r²SCAN+rVV10 shifted to the HSE06 gap run on CeBr3F (Pmma) finished: refractive index at 589 nm (along a) = 3.02, refractive index at 589 nm (along b) = 2.55, refractive index at 589 nm (along c) = 3.67
r2SCAN meta-GGA run on Pt₆VNb (P4/mmm) finished: nearest neighbours (Nb–Pt) = 2.78 Å, nearest neighbours (Pt–Pt) = 2.78 Å, nearest neighbours (V–Pt) = 2.79 Å
HSE06 hybrid DFT run on β-HgS (F-43m), +1.5% biaxial strain in the (001) plane finished: calculated smallest direct gap = 0.326 eV; vs measured: HgS (F-43m): optical gap = 0.54 eV (film, absorption edge from transmission and reflection)
r2SCAN meta-GGA run on RuNiCr (P2₁/m) finished: quadrupole coupling size (Ni) = 6.40 MHz, highest NQR line (Ni) = 3.22 MHz, field gradient Vzz (Ru) = 1.87 ×10²¹ V/m², field gradient's asymmetry (Ru) = 0.19, quadrupole coupling size (Ru) = 20.8 MHz, highest NQR line (Ru) = 6.20 MHz
r2SCAN meta-GGA run on ordered Mg₀.₅Zn₂.₅Ga (Immm) finished: interband ε2 (3 eV) = 17, interband ε2 (5 eV) = 2.8
r²SCAN+U run on BaCr₀.₂₅Co₀.₇₅P₂O₇ (P1̄), random mixed crystal finished: volume = 13.2 Å³ per atom
r2SCAN meta-GGA run on Sr3Cu2RhO9 (P-3m1) finished: mean Bader basin volume (Sr) = 15.4 Å³, mean Bader basin volume (Cu) = 7.2 Å³, mean Bader basin volume (Rh) = 9.3 Å³, mean Bader basin volume (O) = 11.7 Å³
r²SCAN+rVV10 run on yttrium iron garnet (Fe₅Y₃O₁₂) finished: calculated band gap = 1.48 eV; vs measured: band gap = 3.0 eV
r²SCAN+rVV10 run on Ge₂₂As₂₇Te₅₁ glass (at.%) (remark: a learned potential made the glass; its conductivities tend to be high) finished: Cahill-Pohl minimum thermal conductivity at 300 K = 0.28 W/(m K), Cahill-Pohl minimum thermal conductivity at high temperature = 0.28 W/(m K), longitudinal speed of sound = 2.40 km/s, transverse speed of sound = 1.32 km/s
PET-OMAD-S (machine-learned potential) run on Ir₂AlSc (P4/mmm) finished: volume = 14.7 Å³ per atom
r²SCAN+rVV10 shifted to the HSE06 gap run on Fr₂TeBr₄Cl₂ (I4/mmm) finished: refractive index at long wavelengths = 2.13, electronic permittivity = 4.52, refractive index at 589 nm = 2.29, birefringence at long wavelengths = 0.150, birefringence at 589 nm = 0.240, Abbe number = 7.3
r²SCAN+U+rVV10 run on Co₂CdTlBr₈ (P1̄) finished: nearest neighbours (Co–Br) = 2.39 Å, nearest neighbours (Cd–Br) = 2.72 Å, nearest neighbours (Tl–Br) = 3.46 Å
r2SCAN meta-GGA run on GaIn₂La₆ (P6̄2m) finished: plasma frequency = 1.91 eV, rms Fermi velocity = 2.37 ×10⁵ m/s, resistivity times mean free path = 34.9 ×10⁻¹⁶ Ω m², lowest plasma frequency = 1.54 eV, highest plasma frequency = 2.49 eV, resistivity times mean free path along best axis = 21.1 ×10⁻¹⁶ Ω m²
HSE06 hybrid DFT run on RuPtAs6 (C2/m) finished: calculated band gap = 0.00 eV
DFT (PBEsol) run on GaRbBr₃ (C2/m) finished: volume = 36.0 Å³ per atom
r2SCAN meta-GGA run on SnLaF₇ (P2₁) finished: calculated band gap = 6.38 eV
r2SCAN meta-GGA run on LiNbO3-type TiMgO₃ (R3c), ε_biax = -1% in the (101̄0) plane finished: lattice constant c = 13.60 Å, density = 3.966 g/cm³, mean distance to the nearest neighbour = 1.883 Å, shortest distance from O to its first shell of neighbours = 1.844 Å, longest distance from O to its first shell of neighbours = 2.149 Å, strain normal to the (10-10) plane = 0.737 %; vs measured: TiMgO3 (LiNbO3-type, R3c): a = 5.077, c = 13.716 Å (quenched from 21 GPa and 1600 °C, measured at ambient pressure, powder X-ray diffraction); unstrained TiMgO3 (hexagonal, R-3): density = 3.85 g/cm³ (298 K)
HISS run on C15 V₂Ta, ε_biax = -1.6% in the (111) plane (remark: without LO-TO splitting) finished: highest zone-center phonon = 319 cm⁻¹
r²SCAN with spin–orbit coupling run on Ta₄Ca₃O₁₂F₂ (R3̄m), hole transport finished: Seebeck coefficient at 300 K (doping 1e+18 per cm³) = 731 μV/K, Seebeck coefficient at 300 K (doping 1e+19 per cm³) = 533 μV/K, Seebeck coefficient at 300 K (doping 1e+20 per cm³) = 335 μV/K, Seebeck coefficient at 300 K (doping 1e+21 per cm³) = 142 μV/K
r2SCAN meta-GGA run on Ru₂LaP₂ (I4/mmm) finished: resistivity at 300 K (a) = 66 μΩ cm, resistivity at 300 K (c) = 26 μΩ cm; vs measured: resistivity = 110 μΩ cm (in the basal plane, 300 K, as recorded in the Material Properties Open Database)
r²SCAN+rVV10 run on Dy₄N₂Te₃ (P2₁/c) finished: formation energy = -1.85 eV per atom
r2SCAN meta-GGA run on Zr₂CS MAX phase finished: plasma energy = 3.3 eV, root mean square Fermi speed = 0.62 ×10⁶ m/s, coupling weighted logarithmic mean phonon energy = 30 meV, coupling weighted root mean square phonon energy = 39 meV, lambda times mean square phonon energy = 240 meV², phonon energy below which half of lambda lies = 28 meV
HSE06 hybrid DFT run on AlHgCsF₆ (P312) finished: calculated widest gap near the Fermi level = 5.298 eV, calculated gap between filled and empty levels = 5.298 eV
r2SCAN meta-GGA run on CuNd₂KS₄ (Cmcm), (100) slab, outermost layer CuNd2KS4, subsurface CuNd2KS4 (remark: 4f levels left out) finished: tensile surface stress averaged over directions = 0.1 N/m